Formula; Space group; Case; Method; Remark; Result; measured
BaSr2CaPt; P4/mmm; -; DFT (r2SCAN); -; "L* value 76; a* (CIELAB colour) -8; b* value 8; C*_ab 11"; -
Sr2LaSbO6; P21/c, no. 14; n-type carriers; r2SCAN + spin-orbit coupling; -; peak relaxation-time-normalized power factor at 300 K with S at least 100 μV K⁻¹ in absolute value 7.4 ×10¹⁰ W/(m K² s); -
NaLi2(NH)(NH2); Pm; -; r2SCAN + spin-orbit coupling; -; "SOC-induced valence-band spin splitting 0.00 meV; conduction-band spin splitting 0.00 meV"; -
Nb4N5; P-4m2, no. 115; -; DFT (r2SCAN); -; V/N 10.7 Å^3/atom; Nb4N5 (I4/m): volume 11.28 Å³/atom (diffraction)
strontianite (SrCO3); -; -; HSE06+D3; -; bulk modulus B 66 GPa; bulk modulus 59 GPa (strontianite (aragonite type), single crystal, 298 K, adiabatic, aggregate from single-crystal stiffnesses, Brillouin spectroscopy)
Ti5In4Ga; P4/mmm; +1.5% uniaxial strain along [110]; DFT (r2SCAN); -; V/N 18.4 Å^3/atom; -
LaRhF6; R-3, no. 148; -; DFT (r2SCAN); -; "elastic shear modulus 11.0 GPa; elastic modulus (E) 27.3 GPa; transverse contraction ratio 0.24; calculated density 4.77 g cm⁻³; bulk modulus 15.8 GPa; universal anisotropy index A^U 11"; -
Ba2HfTiO6; P4mm; N on O's site, site 1b at 0.5 0.5 0.96, in the growth that favours it most; r2SCAN with HSE06 band edges; further charges may be stable; energy of defect formation with the Fermi level at the gap centre 1.67 eV; -
Pd4PtIn5; P4/mmm, no. 123; -; DFT (r2SCAN); -; "Pd 4d contribution to N(E_F) in states per eV per Pd atom 0.20; Pt 5d contribution to N(E_F) in states per eV per Pt atom 0.27; In 5s contribution to N(E_F) in states per eV per In atom 0.085; In 5p contribution to N(E_F) in states per eV per In atom 0.27"; -
ordered NaBa0.5Ca0.5Cl3; R3, no. 146; -; hybrid DFT (HSE06); -; "calculated E_g (direct) 6.73 eV; calculated band gap including spin-orbit coupling 6.71 eV"; -
Co23B6; Fm-3m; -; DFT (r2SCAN); -; bulk modulus B 232 GPa; -
K2PbSeS; P21/m, no. 11; -; r2SCAN+rVV10; -; "electron occupation of the 3p subshell per potassium atom 6.0; mean energy of the filled potassium 3p states measured from the valence band edge -13.70 eV; electron occupation of the 6s subshell per lead atom 1.8; mean energy of the filled lead 6s states measured from the valence band edge -7.47 eV; electron occupation of the 6p subshell per lead atom 1.9; electron occupation of the 4p subshell per selenium atom 4.9"; -
MoRu12; Im-3, no. 204; ε_biax = +0.75% in the (001) plane; PET-OMat-S (machine-learned potential); -; V/N 14.6 Å^3/atom; -
AgHfNbO5; C2/c, no. 15; in the unit cell of AgHfVO5; hybrid DFT (HSE06); -; calculated energy band gap 3.71 eV; -
cubic Au(100) deposited on tetragonal ZnAl2Te4(100); -; -; r2SCAN+rVV10; -; "closest atomic contact across the interface 2.39 Å; interfacial dipole energy -0.04 eV"; -
non-crystalline Zr0.66Ta0.34; -; -; DFT (r2SCAN); "a learned potential made the glass; some cells are partly ordered; this method failed its lab check"; total thermal conductivity κ_tot at 600 K 11.3 W m-1 K-1; -
C11H10BrN3O; P-1, no. 2; -; r2SCAN+rVV10; -; "first-order pressure coefficient of the electronic gap -144 meV/GPa; calculated ∂E_g/∂(ln V) 1.78 eV; calculated rate of change of the minimum vertical gap with the natural logarithm of volume 1.82 eV; bulk modulus 12.4 GPa"; -
Nb14WFe; P4/mmm, no. 123; neutral niobium vacancy defect (Vac_Nb) (site 4 of 5), 32-atom supercell, elemental reference states; MACE-MPA-0 (machine-learned potential); -; ΔE_f 2.86 eV; -
wurtz-stannite Cu2CdSiS4; -; -; DFT (r2SCAN); -; V/N 19.1 Å^3/atom; volume 19.24 Å³/atom (diffraction)
glassy silicon magnesium lanthanum oxynitride (Si0.53Mg0.39La0.08O1.241N0.219); -; -; DFT (r2SCAN); a learned potential made the glass; zero-frequency dielectric constant 9.02; -
Rb2KZnF6; I4/m, no. 87; -; DFT (r2SCAN); -; absorptive part ε_2 of the interband dielectric function averaged from 800 to 2500 nm 0.62; -
SrIrIn4; Pmma, no. 51; (001) face, top layer Sr, then 2 In; DFT (r2SCAN); -; shift of the outer Sr atoms toward the vacuum, relative to the slab midplane -0.06 Å; -
K2Zn4Mn2Si4O15; Imm2, no. 44; -; r2SCAN+U and HSE06; -; highest infrared-active longitudinal optical mode frequency 1097 1/cm; -
AuInTe; P3m1, no. 156; -; r2SCAN+rVV10; -; "electron occupation of the 5d subshell per gold atom 9.6; DOS-weighted average of E − E_F over occupied Au 5d states -4.48 eV; electron occupation of the 5s subshell per indium atom 1.4; DOS-weighted average of E − E_F over occupied In 5s states -5.11 eV; electron occupation of the 5p subshell per indium atom 1.8; electron occupation of the 5s subshell per tellurium atom 1.8"; -
glassy silicon boron calcium oxynitride (Si0.71B0.21Ca0.08O1.32N0.33); -; -; r2SCAN+rVV10; a learned potential made the glass; "harmonic vibrational heat capacity per unit mass at 100 K 0.257 kJ/(kg K); harmonic vibrational heat capacity per unit mass at 150 K 0.408 kJ/(kg K); harmonic vibrational heat capacity per unit mass at 200 K 0.538 kJ/(kg K); harmonic vibrational heat capacity per unit mass at 250 K 0.650 kJ/(kg K); harmonic vibrational heat capacity per unit mass at 300 K 0.745 kJ/(kg K); harmonic vibrational heat capacity per unit mass at 400 K 0.892 kJ/(kg K)"; -
TaPtCuZn; F-43m; -; DFT (r2SCAN); -; "electron occupation of the 5d subshell per tantalum atom 4.3; DOS-weighted average of E − E_F over occupied Ta 5d states -2.91 eV; electron occupation of the 5d subshell per platinum atom 8.9; DOS-weighted average of E − E_F over occupied Pt 5d states -4.35 eV; electron occupation of the 3d subshell per copper atom 9.7; DOS-weighted average of E − E_F over occupied Cu 3d states -3.24 eV"; -
HoNiAl; P-62m, no. 189; -; DFT (r2SCAN); -; "plasma energy ħω_p 4.07 eV; √⟨v_F²⟩ 3.81 ×10⁵ m/s; ρ·λ 12.3 ×10⁻¹⁶ Ω m²; lowest free-carrier plasma energy 3.35 eV; Drude plasma energy (maximum over directions) 5.22 eV; ρλ product along the best axis 7.96 ×10⁻¹⁶ Ω m²"; -
BaSrFe4O8; Cmc21; -; r2SCAN+U; -; "Ba-site V_zz 4.25 ×10²¹ V/m²; Ba quadrupolar asymmetry parameter η_Q 0.09; magnitude of the Ba quadrupole coupling constant 24.3 MHz; Ba NQR frequency ν_NQR (highest line) 12.2 MHz; Sr-site V_zz -7.28 ×10²¹ V/m²; Sr quadrupolar asymmetry parameter η_Q 0.40"; -
Ag5SeF2; Cm, no. 8; -; DFT (r2SCAN); -; "luminous transmittance of a 10 nm thick film 48 %; width of the hyperbolic region 0.30 eV; absorptive part ε_2 of the interband dielectric function averaged from 800 to 2500 nm 2.0"; -
TiSn9O20; C2/m, no. 12; -; DFT (r2SCAN); -; "average partial charge on titanium by Bader partitioning 2.41 e; average partial charge on tin by Bader partitioning 2.62 e; average partial charge on oxygen by Bader partitioning -1.30 e"; -
CsAcF4; P4/mmm; -; DFT-PBEsol; -; "frequency of the lowest Γ-point optical mode (negative values denote imaginary frequencies) 62.97 1/cm; one-third of the trace of the high-frequency dielectric tensor 2.400; direction-averaged n(0) 1.549; optical birefringence (extraordinary minus ordinary) -0.011"; -
Sc5Mg2Pt2Ag; P4/mbm, no. 127; -; DFT (r2SCAN); -; "L* value 77; a* (CIELAB colour) -1; b* value 3; C*_ab 3"; -